Calculated properties

Calculations on tetragonal HfNb2 (space group #139) with r2SCAN meta-GGA yield an energy width ΔE of the hyperbolic window of 0.00 eV and a mean imaginary part of the interband dielectric function from 800 to 2500 nm of 46.
With r2SCAN meta-GGA, we obtain for rhombohedral AuGaSn2 (space group #160) a formation energy of 0.02 eV/atom.
With r2SCAN meta-GGA, we obtain for orthorhombic Ag3PSe4 (space group #31) a compressive thermal stress along a per unit temperature rise in a fixed cell at 300 K of 2.9 MPa/K, a b-axis thermal pressure coefficient at 300 K of 1.8 MPa/K and a ∂Pc/∂T at constant strain at 300 K of 3.0 MPa/K.
Calculations on antarcticite (CaCl2·6H2O) with r2SCAN meta-GGA yield an ordinary refractive index of 1.577 and a refractive index nc (E ∥ c) of 1.526. In the lab, it shows a refractive index of 1.55 (antarcticite, at 589 nm, in the basal plane) and a refractive index of 1.492 (at 589 nm, along c, grain immersion in white light).
Calculations on rhombohedral BiSiSe3 (space group #148) with r2SCAN+rVV10 yield a mh* (ab plane) of 0.93 m0 and a hole effective mass along [001] of 0.31 m0.
With r2SCAN meta-GGA, we obtain for ScZr2Ge2 (space group P4/mbm) a small-sphere absorption in water over the 400–700 nm range of 14 μm²/μm³ and a small-sphere absorption in water over the 700–1350 nm range of 5.5 μm²/μm³.
Calculations on Ca5YNi3O12 (space group C2) with r2SCAN meta-GGA yield a site magnetic moment (max.) of 1.88 μB, a spontaneous magnetization of 0.00 T and a ferromagnetic stabilization energy relative to the lowest competing magnetic order of -4 meV per magnetic atom.
Calculations on K3VO(CO3)(O2)2 (space group Cm) (at 300 K) with r2SCAN meta-GGA yield a third-order anharmonic force in classically sampled thermal configurations as a percent of the harmonic force of 16.
Calculations on tetragonal BaHg2O2Cl2 (space group #127) with r2SCAN meta-GGA yield a highest polar LO phonon frequency of 560 cm⁻¹.
With HSE06 hybrid DFT, we obtain for monoclinic Cu2GeS3 a calculated smallest valence-to-conduction band separation at the same k-point of 1.20 eV. In the lab, it shows a band gap of 1.59 eV (exciton photoluminescence).
Calculations on cubic MgSe2(100) with a hexagonal Ti2AlC(0001) overlayer with r2SCAN+rVV10 with HSE06 band edges (remark: this method failed a lab check: a barrier's change between two metals on one substrate) yield an electron barrier height of 0.762 eV and a hole barrier height of 1.90 eV.
With r2SCAN meta-GGA, we obtain for orthorhombic Ca2GaSi3 (space group #44) a volume of 20.7 A^3/atom.
With r2SCAN with HSE06 band edges, we obtain for gallium arsenide (110) contacted by molybdenum monoboride (remark: this method failed its lab check) an electron barrier height of 0.45 eV and a hole barrier height of 0.78 eV.
With r2SCAN meta-GGA, we obtain for LaY3V4O16 (space group C222) a frequency of the most intense IR-active phonon of 786 cm⁻¹, an IR intensity of the most intense mode of 5622 km/mol, a summed IR intensity ΣI_IR of 23578 km/mol and a highest polar LO phonon frequency of 960 cm⁻¹.
With r2SCAN meta-GGA, we obtain for tetragonal Mn4Rh3Pt (space group #123) a calculated density of 10.79 g cm⁻³, a signed distance to the hull of all other phases (positive above) of 15 meV atom⁻¹, an atomization energy per atom of 4.87 eV/atom and a density of states at the Fermi level of 1.03 per eV per atom.
Calculations on rhombohedral Bi2MgO4 (space group #166) with r2SCAN+rVV10 yield a net magnetization of 0.00 μB/atom.
Calculations on monoclinic BiMnO3 (space group #14) with r2SCAN+U yield a nearest-neighbour Mn–O distance of 1.91 Å.
Calculations on triclinic C16H10CdN6S2 (space group #2) with r2SCAN+rVV10 yield a one-dimensional rms displacement of Cd atoms at 0 K of 0.047 Å, a one-dimensional rms displacement of C atoms at 0 K of 0.065 Å, a one-dimensional rms displacement of N atoms at 0 K of 0.072 Å, a one-dimensional rms displacement of H atoms at 0 K of 0.136 Å and a one-dimensional rms displacement of S atoms at 0 K of 0.067 Å.
Calculations on the cubic cadmium selenide (100)/cubic zinc telluride (100) heterojunction, lattice match 2 with r2SCAN+rVV10 yield a valence band offset of the film with respect to the substrate of -0.86 eV. When the interface of ZnTe with CdSe is measured, the valence band offset is 0.64 eV (ZnTe's edge is the higher, film).
Calculations on trigonal HgZn7S6Se2 (space group #156) with rMGGAC yield a calculated VBM–CBM gap of 1.98 eV.
With RPA@r2SCAN, we obtain for hexagonal InBN2 (space group #187) a formation energy of 1.23 eV/atom.
Calculations on α-B (space group #166) (-1.5% uniaxial strain along [11-20]) with r2SCAN meta-GGA yield an avg. transverse strain εT of 0.208 %.
Calculations on orthorhombic FePS (space group #31) with r2SCAN meta-GGA yield a volume of 13.4 A^3/atom.
Calculations on FrPaB2O6 (space group Pmn21) with r2SCAN shifted to the HSE06 gap + spin-orbit coupling yield a lowest photon energy with direct absorption coefficient α_dir ≥ 1 μm⁻¹ of 5.26 eV, a calculated offset of the absorption onset above the band gap of 0.40 eV, a lowest photon energy with direct absorption coefficient α_dir ≥ 10 μm⁻¹ of 5.98 eV, an absorption coefficient at 589 nm from direct transitions of 0.00 per μm and a η_max of an ideal 0.5 μm thick solar cell (direct transitions only) of 0.0 %.
Calculations on HfTi2Ni2Pd2As4 (space group Pm) with r2SCAN meta-GGA yield a mean atoms-in-molecules (AIM) charge on Hf of 1.66 e, a mean atoms-in-molecules (AIM) charge on Ti of 1.46 e, a mean atoms-in-molecules (AIM) charge on Ni of -0.13 e, a mean atoms-in-molecules (AIM) charge on Pd of -0.47 e and a mean atoms-in-molecules (AIM) charge on As of -0.85 e.
With r2SCAN meta-GGA, we obtain for tetragonal GdBiV2O8 (space group #119) an average Bader volume per Gd atom of 14.1 Å³, an average Bader volume per Bi atom of 16.0 Å³, an average Bader volume per V atom of 7.5 Å³ and an average Bader volume per O atom of 15.4 Å³.
Calculations on Ca2Sb2O7 (space group P21) with DFT-LDA (remark: doubtful: it includes the strain energy of another functional's geometry) yield a formation energy of -2.36 eV/atom.
With WC, we obtain for LiTl2AlF6 (space group Fm-3m) a harmonic average of the effective mass of holes over crystal directions of 0.996 m0.
Calculations on orthorhombic CdZn2O3 (space group #44) with r2SCAN meta-GGA yield a calculated density of 6.14 g cm⁻³ and a signed distance to the hull of all other phases (positive above) of 46 meV atom⁻¹.
With r2SCAN meta-GGA, we obtain for beta-Li3VO4 a distance to the convex hull of 0.0 meV atom⁻¹, an atomization energy per atom of 5.15 eV/atom and a calculated density of 2.69 g cm⁻³.
With AMSET without the carriers' screening of phonons (r2SCAN's bands fitted to HSE06's, with spin-orbit coupling), we obtain for RaBaCe2As4 (space group Imma) (temperature: 600, bands: hse06, carriers: holes, doping: 19) a Seebeck coefficient calculated with AMSET at 600 K and a hole concentration of 10¹⁹ cm⁻³ of 512 uV/K, an AMSET power factor S²σ at optimal hole doping at 600 K of 18.1 μW/(cm K²), a maximum p-type power factor along the best axis at 600 K from AMSET of 19.1 μW/(cm K²), a ratio of the maximum p-type power factor along the best axis to the worst-axis power factor at the same carrier concentration (AMSET, 600 K) of 1.1 and a dimensionless figure of merit at 600 K, optimized over hole concentration, for an assumed phonon thermal conductivity of 0.73.
With r2SCAN + spin-orbit coupling, we obtain for electrons in ZnC2S2O6F6 (space group R-3) an absolute Seebeck coefficient S(T = 900 K) at doping level N = 1e+18 cm⁻³ of -694 uV/K, an absolute Seebeck coefficient S(T = 900 K) at doping level N = 1e+19 cm⁻³ of -496 uV/K, an absolute Seebeck coefficient S(T = 900 K) at doping level N = 1e+20 cm⁻³ of -299 uV/K and an absolute Seebeck coefficient S(T = 900 K) at doping level N = 1e+21 cm⁻³ of -110 uV/K.